Computed values

marcasite-type FeP2 (Pnnm) by PET-OMAD-S (machine-learned potential) -> minimum optical phonon frequency ω_min at the Γ point (imaginary modes negative) 186.8 1/cm, average linear thermal expansion coefficient at 300 K 5.565 ppm/K, heat-capacity-weighted average of the mode Grüneisen parameters at 300 K 1.091, isobaric heat capacity Cp at T = 300 K 61.29 J/(mol K), S at 298.15 K 53.40 J/(mol K)
L10 TiAl, under 6 GPa pressure by PET-OMAD-S (machine-learned potential) -> minimum optical phonon frequency ω_min at the Γ point (imaginary modes negative) 287.5 1/cm, average linear thermal expansion coefficient at 300 K 9.571 ppm/K, heat-capacity-weighted average of the mode Grüneisen parameters at 300 K 1.530, isobaric heat capacity Cp at T = 300 K 44.36 J/(mol K), S at 298.15 K 45.02 J/(mol K); vs measured: TiAl (δ) at ambient pressure: standard entropy = 52.3 J/(mol K) (298 K); TiAl (γ, P4/mmm) at ambient pressure: linear thermal expansion coefficient = 11 10⁻⁶/K (polycrystal, 300 K)
alpha-cristobalite SiO₂ by DFT-PBEsol -> minimum optical phonon frequency ω_min at the Γ point (imaginary modes negative) 45.24 1/cm, average linear thermal expansion coefficient at 300 K 28.05 ppm/K, heat-capacity-weighted average of the mode Grüneisen parameters at 300 K 0.624, isobaric heat capacity Cp at T = 300 K 46.11 J/(mol K), S at 298.15 K 47.31 J/(mol K); vs measured: linear thermal expansion coefficient = 12.5 10⁻⁶/K (α-cristobalite, 293 to 373 K), heat capacity = 45 J/(mol K) (low cristobalite, 298 K), standard entropy = 43.4 J/(mol K) (α-cristobalite, 298 K); SiO2 (quartz, P3121): Grüneisen parameter = 0.675 (298 K)
L12 ScAl₃ by DFT-PBEsol -> minimum optical phonon frequency ω_min at the Γ point (imaginary modes negative) 241.0 1/cm, average linear thermal expansion coefficient at 300 K 12.49 ppm/K, heat-capacity-weighted average of the mode Grüneisen parameters at 300 K 1.563, isobaric heat capacity Cp at T = 300 K 91.16 J/(mol K), S at 298.15 K 93.56 J/(mol K); vs measured: linear thermal expansion coefficient = 16 10⁻⁶/K (polycrystal, 298 to 1173 K, push-rod dilatometry)
nitratine (NaNO₃) by DFT-PBEsol -> minimum optical phonon frequency ω_min at the Γ point (imaginary modes negative) 68.01 1/cm, average linear thermal expansion coefficient at 300 K 38.18 ppm/K, heat-capacity-weighted average of the mode Grüneisen parameters at 300 K 1.391, isobaric heat capacity Cp at T = 300 K 87.05 J/(mol K), S at 298.15 K 112.70 J/(mol K); vs measured: heat capacity = 92.9 J/(mol K) (298.15 K, evaluated compilation), standard entropy = 116.3 J/(mol K) (298 K)
NaYS₂ (R3̄m) by DFT-PBEsol -> minimum optical phonon frequency ω_min at the Γ point (imaginary modes negative) 128.6 1/cm, average linear thermal expansion coefficient at 300 K 16.91 ppm/K, in-plane (⊥ c) coefficient of linear thermal expansion at 300 K 12.41 ppm/K, linear expansion coefficient α∥c at 300 K 25.93 ppm/K, heat-capacity-weighted average of the mode Grüneisen parameters at 300 K 1.382, isobaric heat capacity Cp at T = 300 K 94.72 J/(mol K)
YAg₂Al (Fm3̄m) by DFT-PBEsol -> minimum optical phonon frequency ω_min at the Γ point (imaginary modes negative) 91.71 1/cm, average linear thermal expansion coefficient at 300 K 16.45 ppm/K, heat-capacity-weighted average of the mode Grüneisen parameters at 300 K 2.227, isobaric heat capacity Cp at T = 300 K 100.24 J/(mol K), S at 298.15 K 167.08 J/(mol K)
ZrIrSi₃ (I4mm) by PET-OMAD-S (machine-learned potential) -> minimum optical phonon frequency ω_min at the Γ point (imaginary modes negative) 58.99 1/cm, average linear thermal expansion coefficient at 300 K 15.44 ppm/K, heat-capacity-weighted average of the mode Grüneisen parameters at 300 K 3.159, isobaric heat capacity Cp at T = 300 K 114.50 J/(mol K), S at 298.15 K 152.40 J/(mol K)
AlBNAs (R3m) by DFT-PBEsol -> minimum optical phonon frequency ω_min at the Γ point (imaginary modes negative) 151.8 1/cm, average linear thermal expansion coefficient at 300 K 3.959 ppm/K, in-plane (⊥ c) coefficient of linear thermal expansion at 300 K 4.354 ppm/K, linear expansion coefficient α∥c at 300 K 3.171 ppm/K, heat-capacity-weighted average of the mode Grüneisen parameters at 300 K 0.805, isobaric heat capacity Cp at T = 300 K 67.48 J/(mol K)
dolomite-type SrB₂SnO₆ (R3̄) by DFT-PBEsol -> minimum optical phonon frequency ω_min at the Γ point (imaginary modes negative) 117.0 1/cm, average linear thermal expansion coefficient at 300 K 4.034 ppm/K, heat-capacity-weighted average of the mode Grüneisen parameters at 300 K 0.570, isobaric heat capacity Cp at T = 300 K 163.1 J/(mol K), S at 298.15 K 170.8 J/(mol K)
Na₂O (Fm3̄m) by DFT-PBEsol -> minimum optical phonon frequency ω_min at the Γ point (imaginary modes negative) 239.2 1/cm, average linear thermal expansion coefficient at 300 K 26.53 ppm/K, heat-capacity-weighted average of the mode Grüneisen parameters at 300 K 1.484, isobaric heat capacity Cp at T = 300 K 69.24 J/(mol K), S at 298.15 K 75.54 J/(mol K); vs measured: heat capacity = 68.2 J/(mol K) (C1 type, 298 K), standard entropy = 75.06 J/(mol K) (298.15 K)
hexagonal La₂O₃ by DFT-PBEsol -> minimum optical phonon frequency ω_min at the Γ point (imaginary modes negative) 103.9 1/cm, average linear thermal expansion coefficient at 300 K 12.60 ppm/K, in-plane (⊥ c) coefficient of linear thermal expansion at 300 K 10.46 ppm/K, linear expansion coefficient α∥c at 300 K 16.88 ppm/K, heat-capacity-weighted average of the mode Grüneisen parameters at 300 K 1.982, isobaric heat capacity Cp at T = 300 K 110.10 J/(mol K); vs measured: linear thermal expansion coefficient = 11.9 10⁻⁶/K (hexagonal), linear thermal expansion coefficient = 11.9 10⁻⁶/K (298 to 1053 K), heat capacity = 107.3 J/(mol K) (300.3 K)